Computed values

## trigonal LaInTeO6 [P-31c], T = 600 K
r²SCAN results
size of cubic forces relative to harmonic forces in per cent for classical thermal motion: 19
% of heat-carrying phonon scattering from 4ph processes: 8
percentage of κ_lat carried by phonon coherences: 13

## tetragonal TiPdRhGa [I-4m2]
r2SCAN+SOC results
density of states within about 0.2 eV of the Fermi energy: 0.355 states/eV per atom
avg. Fermi velocity v_F: 2.509 10⁵ m/s

## orthorhombic MoPt [Pmma]
r2SCAN+rVV10 results
cell parameter a: 4.465 Å
b-axis length: 2.721 Å
c lattice constant: 4.937 Å
experimental value: a = 4.475, b = 2.729, c = 4.914 Å (on the paper's own axes)

## trigonal InSi [P-3m1]
r²SCAN results
volume per atom: 23.8 Å³ per atom

## Ti2VFe3 [P4/mmm]
r²SCAN results
mean Bader basin volume V_Bader of Ti: 10.2 Å³
mean Bader basin volume V_Bader of V: 10.9 Å³
mean Bader basin volume V_Bader of Fe: 16.2 Å³

## E-phase TiNiSi, hole-type charge carriers
r2SCAN with spin–orbit coupling results
remark: The undoped crystal's own electrons and holes change the coefficient by 10 μV/K or more up to 10²¹ per cm³ at 300 K, up to 10²¹ at 600 K and up to 10²¹ at 900 K, and the second set's often at heavier doping and lower temperature too. Those values, of which some even have their sign reversed, hang on the overlap, and on giving electrons and holes the same relaxation time. HSE06 gives these bands no gap
thermopower S with 1e+18 carriers/cm³ at 600 K: -30 μV/K
thermopower S with 1e+19 carriers/cm³ at 600 K: -29 μV/K
thermopower S with 1e+20 carriers/cm³ at 600 K: -23 μV/K
thermopower S with 1e+21 carriers/cm³ at 600 K: 36 μV/K

## orthorhombic CdCr2SeS3 [Imm2]
r²SCAN results
⟨q_Bader⟩(Cd): 0.91 e
⟨q_Bader⟩(Cr): 1.39 e
⟨q_Bader⟩(Se): -0.82 e
⟨q_Bader⟩(S): -0.96 e

## CdTl [P4/nmm]
r2SCAN+rVV10, from the Fermi surface results
⟨ħω_p⟩: 7.66 eV

## tetragonal RhPdBi4 [P4/mmm]
r2SCAN+rVV10 results
shear modulus μ: 25.4 GPa
elastic modulus: 69.9 GPa
Poisson ratio: 0.37
ρ_calc: 11.5 g/cm³
modulus of hydrostatic compression: 91.7 GPa
universal elastic anisotropy index: 0.85

## tetragonal FrGdTe4 [P4/nbm]
r2SCAN+rVV10 results
electron effective mass in the ab plane: 0.53 m0
c-axis electron effective mass: 4.0 m0

## tetragonal Y2Ge2O7 [P43212]
r2SCAN+rVV10 results
ρ_calc: 5.06 g/cm³
E_compound − E_competing phases: 30 meV/atom
cohesive energy: 6.24 eV per atom

## cubic ordered In0.75Ga1.25O3 [Ia-3d], Al interstitial defect (Al_i)
a hydrogen-like model (on r2SCAN's band mass) results
remark: a hydrogen-like estimate
donor ionization energy ΔE_D from the conduction band edge: 0.01 eV
depth of the deepest CTL from the closest band edge: 0.14 eV

## PaTe2At2 [C2/m]
r2SCAN+rVV10 results
volume per atom: 40.1 Å³ per atom

## Ba4PtZn3 [Pmm2]
r²SCAN results
ΔE_f: -0.37 eV per atom

## monoclinic Li2FeF5 [C2/c]
HSE results
maximum absolute site-projected moment within Fe spheres: 4.09 μB
maximum absolute site-projected moment within F spheres: 0.10 μB

## orthorhombic Ga5As3Se3 [Pmm2], antisite As on the Ga sublattice (AsGa), 1a position (0, 0, 0), optimal growth conditions for forming this defect
r2SCAN+rVV10 with HSE06 band edges results
defect formation energy at the valence band maximum (q = 0): 1.70 eV

## Zr6SnBi2 [P-62m]
r²SCAN results
bulk modulus B_0: 108 GPa

## monoclinic Al4N3P [Pm]
TASK results
directionally averaged hole effective mass (harmonic mean): 0.399 m0

## hexagonal CsGdO2 [P63/mmc]
GGA-PBEsol results
lowest zone-center optical phonon frequency (negative if imaginary): 34.61 cm^-1

## monoclinic Al(OH)2I·2H2O [C2/c]
r2SCAN+rVV10 results
main component V_zz of the EFG tensor at Al: -1.50 ×10²¹ V/m²
Al quadrupolar asymmetry parameter η_Q: 0.52
magnitude of C_Q(Al): 5.30 MHz
max. NQR freq. (Al): 1.52 MHz
main component V_zz of the EFG tensor at I: 5.37 ×10²¹ V/m²
I quadrupolar asymmetry parameter η_Q: 0.65

## monoclinic Ba7Au4P [Cm]
r²SCAN results
ΔE_f: -0.76 eV per atom

## orthorhombic Sr2ZnSb2 [Cmc21]
r2SCAN+rVV10 results
bulk modulus B_0: 38 GPa

## defect chalcopyrite ZnGa2Se4 [I-4]
vdW-DF-cx results
volume per atom: 23.7 Å³ per atom

## monoclinic PdTe2 [C2/m]
r2SCAN+rVV10 results
absorption cross section per particle volume (C_abs/V) for a small sphere immersed in water, 400 to 700 nm: 18 μm²/μm³
absorption cross section per particle volume (C_abs/V) for a small sphere immersed in water, 700 to 1350 nm: 4.5 μm²/μm³